First-principles data

## Sc3MgS4 (space group I4/mmm)
r2SCAN meta-GGA results
magnesium electric field gradient (V_zz): -0.49 ×10²¹ V/m²
Mg-site field-gradient asymmetry parameter: 0.00
Mg quadrupolar coupling magnitude: 2.38 MHz
highest Mg NQR frequency: 0.714 MHz

## Al4NiSr2Ge2 (space group I4/mmm)
r2SCAN meta-GGA results
germanium electric field gradient (V_zz): 1.31 ×10²¹ V/m²
Ge-site field-gradient asymmetry parameter: 0.00
Ge quadrupolar coupling magnitude: 6.19 MHz
highest Ge NQR frequency: 1.03 MHz

## C15H9BrClN2O3Re (space group P-1)
r2SCAN+rVV10 results
rhenium electric field gradient (V_zz): 14.0 ×10²¹ V/m²
Re-site field-gradient asymmetry parameter: 0.51
Re quadrupolar coupling magnitude: 658 MHz
highest Re NQR frequency: 189 MHz
bromine electric field gradient (V_zz): 29.8 ×10²¹ V/m²
Br-site field-gradient asymmetry parameter: 0.03

## Ca3InBi2N (space group Immm)
r2SCAN+rVV10 results
indium electric field gradient (V_zz): -9.68 ×10²¹ V/m²
In-site field-gradient asymmetry parameter: 0.01
In quadrupolar coupling magnitude: 181 MHz
highest In NQR frequency: 30.1 MHz
bismuth electric field gradient (V_zz): -42.4 ×10²¹ V/m²
Bi-site field-gradient asymmetry parameter: 0.45

## Ni16Zr3Y5As12 (space group P-62m)
r2SCAN meta-GGA results
zirconium electric field gradient (V_zz): -4.31 ×10²¹ V/m²
Zr-site field-gradient asymmetry parameter: 0.43
Zr quadrupolar coupling magnitude: 18.3 MHz
highest Zr NQR frequency: 5.32 MHz

## MnPd3Zn2 (space group Cmmm)
r2SCAN meta-GGA results
manganese electric field gradient (V_zz): -1.71 ×10²¹ V/m²
Mn-site field-gradient asymmetry parameter: 0.01
Mn quadrupolar coupling magnitude: 13.7 MHz
highest Mn NQR frequency: 4.10 MHz

## AgCo2Y2 (space group P4/mbm)
r2SCAN meta-GGA results
silver electric field gradient (V_zz): 11.3 ×10²¹ V/m²
Ag-site field-gradient asymmetry parameter: 0.00

## Nb3NaTe4O16 (space group P2_1/m)
r2SCAN meta-GGA results
sodium electric field gradient (V_zz): -0.91 ×10²¹ V/m²
Na-site field-gradient asymmetry parameter: 0.29
Na quadrupolar coupling magnitude: 2.28 MHz
highest Na NQR frequency: 1.16 MHz

## LaCa2NaSe4 (space group P2/m)
r2SCAN+rVV10 results
sodium electric field gradient (V_zz): 0.041 ×10²¹ V/m²
Na-site field-gradient asymmetry parameter: 0.78
Na quadrupolar coupling magnitude: 0.102 MHz
highest Na NQR frequency: 0.056 MHz
lanthanum electric field gradient (V_zz): -5.65 ×10²¹ V/m²
La-site field-gradient asymmetry parameter: 0.05

## SnCo2TlCl8 (space group R-3)
r2SCAN+U+rVV10 results
thallium electric field gradient (V_zz): 3.65 ×10²¹ V/m²
Tl-site field-gradient asymmetry parameter: 0.00
cobalt electric field gradient (V_zz): 0.27 ×10²¹ V/m²
Co-site field-gradient asymmetry parameter: 0.00
Co quadrupolar coupling magnitude: 2.70 MHz
highest Co NQR frequency: 0.579 MHz

## UBiBa2Se6 (space group P2_1/c)
r2SCAN+rVV10 results
barium electric field gradient (V_zz): -4.50 ×10²¹ V/m²
Ba-site field-gradient asymmetry parameter: 0.25
Ba quadrupolar coupling magnitude: 25.7 MHz
highest Ba NQR frequency: 13.0 MHz
bismuth electric field gradient (V_zz): 4.98 ×10²¹ V/m²
Bi-site field-gradient asymmetry parameter: 0.63

## cotunnite-type CaH2 (space group Pnma)
r2SCAN meta-GGA results
calcium electric field gradient (V_zz): 1.17 ×10²¹ V/m²
Ca-site field-gradient asymmetry parameter: 0.93
Ca quadrupolar coupling magnitude: 1.16 MHz
highest Ca NQR frequency: 0.225 MHz
lab value: field gradient asymmetry = 0.7 (for Ca, give or take 0.2, by solid-state nuclear magnetic resonance, on a powder), quadrupole coupling = 1.2 MHz (for Ca, give or take 0.1, for ⁴³Ca, by solid-state nuclear magnetic resonance, on a powder)